Calculations on PtAu5 (C2/m) (at 12 GPa) with HSE06 yield a DOS near E_F (about ±0.2 eV) of 0.253 states/eV per atom.

Calculations on Sn3SSe3Te2 (P3m1, No. 156) with r²SCAN+D3(BJ) yield a DOS near E_F (about ±0.2 eV) of 0.206 states/eV per atom.

With r2SCAN, we obtain for CaRhZn5 (P4/mmm, No. 123) a DOS near E_F (about ±0.2 eV) of 0.463 states/eV per atom.

Calculations on La3Te4 (R-3m, No. 166) with optB88-vdW yield a DOS near E_F (about ±0.2 eV) of 0.400 states/eV per atom.

Calculations on TiWVC3 (P3m1, No. 156) (+0.5% biaxial strain in the (10-10) plane) with OFR2 yield a DOS near E_F (about ±0.2 eV) of 0.491 states/eV per atom.

With WC+SOC, we obtain for Ti3Zn2Ga (P4/mmm, No. 123) (+0.75% biaxial strain in the (001) plane) a DOS near E_F (about ±0.2 eV) of 0.974 states/eV per atom.

Calculations on HfTa2N (P4/nmm) with SCAN+rVV10 yield a DOS near E_F (about ±0.2 eV) of 0.616 states/eV per atom.

With PBEsol, we obtain for HfZrCoSi2 (C2/m, No. 12) a DOS near E_F (about ±0.2 eV) of 0.677 states/eV per atom.

Calculations on CaBiSeS (R3m, No. 160) with WC yield a DOS near E_F (about ±0.2 eV) of 0.577 states/eV per atom and an average Fermi velocity of 4.154 10⁵ m/s.

With SCAN, we obtain for TiMo4 (R-3m, No. 166) a DOS near E_F (about ±0.2 eV) of 0.491 states/eV per atom.

With HSE06, we obtain for Cu2Ag6In (Immm) a DOS near E_F (about ±0.2 eV) of 0.260 states/eV per atom.

With HSE06, we obtain for In3P2 (R-3m, No. 166) (on the lattice of In3As2) a DOS near E_F (about ±0.2 eV) of 0.212 states/eV per atom.

With LDA, we obtain for PdNiGeSi (Pmn2_1, No. 31) (remark: doubtful) a DOS near E_F (about ±0.2 eV) of 0.272 states/eV per atom.

Calculations on MgTiCu2 (P4/mmm, No. 123) with HSE06 yield a DOS near E_F (about ±0.2 eV) of 0.418 states/eV per atom, a DOS spin polarization near E_F of 14.48 % and a largest local magnetic moment (spin contribution) of 0.650 μB.

With rMS-RPBEl, we obtain for PdNiPtSi2 (Pmc21) (-1.2% biaxial strain in the (100) plane) a DOS near E_F (about ±0.2 eV) of 0.139 states/eV per atom.

With MS-PBEl, we obtain for Hf3Si2 (P4/mbm) (+0.5% biaxial strain in the (001) plane) a DOS near E_F (about ±0.2 eV) of 0.701 states/eV per atom, an E_strain of 0.721 meV per atom and a mean in-plane stress σ_∥ (positive = tensile) of 1.130 GPa.

With WC, we obtain for ZnAu2Sn (Pm) a DOS near E_F (about ±0.2 eV) of 0.316 states/eV per atom and an average Fermi velocity of 9.069 10⁵ m/s.

Calculations on WMoGe2Si2 (Amm2) with HSEsol yield a DOS near E_F (about ±0.2 eV) of 0.060 states/eV per atom.

Calculations on Nb6AlSnC2 (Fm-3m) with HSE06 yield a DOS near E_F (about ±0.2 eV) of 1.209 states/eV per atom.

Calculations on W2CuNi (P4/mmm, No. 123) with revTPSS yield a DOS near E_F (about ±0.2 eV) of 0.915 states/eV per atom and an average Fermi velocity of 3.674 10⁵ m/s.

With HSE06, we obtain for PdFeOTe (P4/nmm) (-0.5% uniaxial strain along [110]) (remark: doubtful: it relaxed to a cell whose proportions differ from the given one's by over 8%) a DOS near E_F (about ±0.2 eV) of 0.277 states/eV per atom, a DOS spin polarization near E_F of -1.68 %, a largest local magnetic moment (spin contribution) of 3.785 μB, an E_strain of 0.310 meV per atom and a σ_uniaxial (tensile > 0) of -1.183 GPa.

With r2SCAN, we obtain for MnP (manganese phosphide) (Cmcm, No. 63) a DOS near E_F (about ±0.2 eV) of 0.665 states/eV per atom and an average Fermi velocity of 1.986 10⁵ m/s.

With HSE06, we obtain for Ca2Mg3Pd2 (C2/m, No. 12) a DOS near E_F (about ±0.2 eV) of 0.402 states/eV per atom, a G_Hill of 21.51 GPa, an aggregate Young's modulus Y (VRH) of 55.90 GPa, a Voigt-Reuss-Hill Poisson ratio ν_VRH of 0.299, a polycrystalline longitudinal sound velocity of 4.480 km s⁻¹ and a shear sound speed (polycrystalline) of 2.397 km s⁻¹.

With optB88-vdW, we obtain for Ca2Pd3Si (R-3m) a DOS near E_F (about ±0.2 eV) of 0.334 states/eV per atom.

In experiments on Fe3Ge (Pm-3m), the ordered moment is 2.2 μB (for Fe, by magnetisation measurements). With HSE06, we obtain for Fe3Ge (Pm-3m, No. 221) a DOS near E_F (about ±0.2 eV) of 0.257 states/eV per atom, a DOS spin polarization near E_F of -1.11 % and a largest local magnetic moment (spin contribution) of 2.867 μB.

Calculations on MoC (molybdenum monocarbide) (P-6m2, No. 187) (on the lattice of VC) with PBEsol yield a DOS near E_F (about ±0.2 eV) of 0.190 states/eV per atom, an average Fermi velocity of 6.768 10⁵ m/s, a G_Hill of 340.2 GPa, an aggregate Young's modulus Y (VRH) of 857.0 GPa, an elastic tensor component C11 of 923.3 GPa and an elastic tensor component C12 of 391.3 GPa.

With PBEsol+SOC, we obtain for ZrVNbN3 (P3m1, No. 156) a DOS near E_F (about ±0.2 eV) of 0.615 states/eV per atom.

With AM05, we obtain for Zr2RuGe2 (P4/mbm, No. 127) a DOS near E_F (about ±0.2 eV) of 0.346 states/eV per atom.

Calculations on Cu2GeS3 (copper germanium sulfide) (Imm2, No. 44) with LDA yield a DOS near E_F (about ±0.2 eV) of 0.090 states/eV per atom.

With HSE06, we obtain for In4SeS (Amm2, No. 38) a DOS near E_F (about ±0.2 eV) of 0.174 states/eV per atom.

With r2SCAN, we obtain for TaIr3 (P6_3/mmc, No. 194) a DOS near E_F (about ±0.2 eV) of 0.335 states/eV per atom.

Calculations on Sn2SiGe2 (R3m, No. 160) (+2.4% biaxial strain in the (0001) plane) with r2SCAN yield a DOS near E_F (about ±0.2 eV) of 0.064 states/eV per atom, an E_strain of 11.43 meV per atom and a mean in-plane stress σ_∥ (positive = tensile) of 2.844 GPa.